{"compound": "NiRhTi2Sb2", "space_group": "R3m, #160", "system": "substitutional gallium impurity at the antimony site (Ga_Sb) (next to 3 Ni, 1 Rh and 6 Ti), 1 in 8", "method": "r²SCAN", "a [Å]": 4.221, "cell parameter along the c axis [Å]": 20.83, "average nearest-neighbor distance at the 10-coordinate dopant site [Å]": 2.756, "relative change in mean atomic volume [%]": -1.513}
{"compound": "ordered MoSe1.75S0.25", "space_group": "R3m, #160", "system": "substitutional nitrogen impurity at the selenium site (N_Se) (site 3 of 3), 1 in 14", "method": "r2SCAN+D3(BJ)", "a [Å]": 6.534, "cell parameter along the c axis [Å]": 19.25, "average nearest-neighbor distance at the 3-coordinate dopant site [Å]": 1.990, "relative change in mean atomic volume [%]": -2.033}
{"compound": "Ga2CuAgO4", "space_group": "P-6m2, #187", "system": "at 1.5 GPa", "method": "HSE06", "a [Å]": 2.978, "cell parameter along the c axis [Å]": 11.88, "density [g/cm³]": 6.825, "mean nearest-neighbour distance [Å]": 1.949, "shortest bond length from O to its first coordination sphere [Å]": 1.849, "longest O–X distance (X = first-shell neighbor) [Å]": 2.090}
{"compound": "PbO2", "space_group": "Pnnm, #58", "method": "PBEsol", "a [Å]": 4.984, "lattice parameter b [Å]": 5.008, "cell parameter along the c axis [Å]": 3.410, "density [g/cm³]": 9.334, "mean nearest-neighbour distance [Å]": 2.174, "shortest Pb nearest-neighbor distance [Å]": 2.174, "experiment": "PbO2 (phase not stated): density = 9375 kg/m³ (tetragonal)"}
{"compound": "Fe3Pt12Al", "space_group": "P4/mmm", "system": "+0.75% biaxial strain in the (001) plane", "method": "PBEsol", "a [Å]": 3.898, "cell parameter along the c axis [Å]": 15.24, "density [g/cm³]": 18.18, "mean nearest-neighbour distance [Å]": 2.718, "shortest bond length from Fe to its first coordination sphere [Å]": 2.709, "longest Fe–X distance (X = first-shell neighbor) [Å]": 2.757}
{"compound": "ZnMg2C3N6", "space_group": "C2/m, #12", "system": "at 16 GPa", "method": "r²SCAN", "a [Å]": 5.310, "lattice parameter b [Å]": 9.287, "cell parameter along the c axis [Å]": 4.655, "density [g/cm³]": 3.473, "mean nearest-neighbour distance [Å]": 1.429, "shortest bond length from N to its first coordination sphere [Å]": 1.212}
{"compound": "W3NbSi8", "space_group": "P4/mmm, #123", "method": "r²SCAN", "a [Å]": 3.221, "cell parameter along the c axis [Å]": 15.83}
{"compound": "AlGa2NP2", "space_group": "P3m1, #156", "method": "r²SCAN", "a [Å]": 3.643, "cell parameter along the c axis [Å]": 17.95, "density [g/cm³]": 3.901, "mean nearest-neighbour distance [Å]": 2.147}
{"compound": "IrTiSi", "space_group": "Pnma, #62", "system": "substitutional scandium impurity at the titanium site (Sc_Ti), 1 in 8", "method": "r²SCAN", "a [Å]": 6.282, "lattice parameter b [Å]": 3.875, "cell parameter along the c axis [Å]": 7.214, "average nearest-neighbor distance at the 11-coordinate dopant site [Å]": 2.838, "relative change in mean atomic volume [%]": 1.212}
{"compound": "B2 RuSc", "method": "B3LYP", "a [Å]": 3.221, "experiment": "a = 3.203 Å (CsCl type)"}
{"compound": "CdNaCsO2", "space_group": "C2/m, #12", "method": "HSE06", "a [Å]": 12.56, "lattice parameter b [Å]": 3.844, "cell parameter along the c axis [Å]": 9.306, "density [g/cm³]": 5.215, "mean nearest-neighbour distance [Å]": 2.401, "cell angle beta (conventional cell) [°]": 121.7}
{"compound": "AlSiP", "space_group": "P3m1", "method": "r²SCAN", "a [Å]": 3.863, "cell parameter along the c axis [Å]": 9.533}
{"compound": "USiS", "space_group": "P4/nmm", "method": "PBEsol", "a [Å]": 3.711, "cell parameter along the c axis [Å]": 7.831, "density [g/cm³]": 9.180, "mean nearest-neighbour distance [Å]": 2.645, "shortest bond length from S to its first coordination sphere [Å]": 2.655, "longest S–X distance (X = first-shell neighbor) [Å]": 2.752, "experiment": "a = 3.767, c = 8.285 Å (diffraction), density = 8.42 g/cm³ (tetragonal, calculated from X-ray cell)"}
{"compound": "Hf3Si3N8", "space_group": "C2, #5", "system": "+0.5% biaxial strain in the (001) plane", "method": "r²SCAN", "a [Å]": 9.314, "lattice parameter b [Å]": 7.373, "cell parameter along the c axis [Å]": 6.600, "density [g/cm³]": 7.443, "mean nearest-neighbour distance [Å]": 1.796, "shortest bond length from Si to its first coordination sphere [Å]": 1.695}
{"compound": "SnGe14Si", "space_group": "R3m", "method": "r²SCAN", "a [Å]": 4.045, "cell parameter along the c axis [Å]": 79.24, "density [g/cm³]": 5.163, "mean nearest-neighbour distance [Å]": 2.457}
{"compound": "Mg2Zn2S3Te", "space_group": "Amm2", "system": "at 4 GPa", "method": "r²SCAN", "a [Å]": 3.931, "lattice parameter b [Å]": 7.973, "cell parameter along the c axis [Å]": 11.24, "density [g/cm³]": 3.800, "mean nearest-neighbour distance [Å]": 2.380}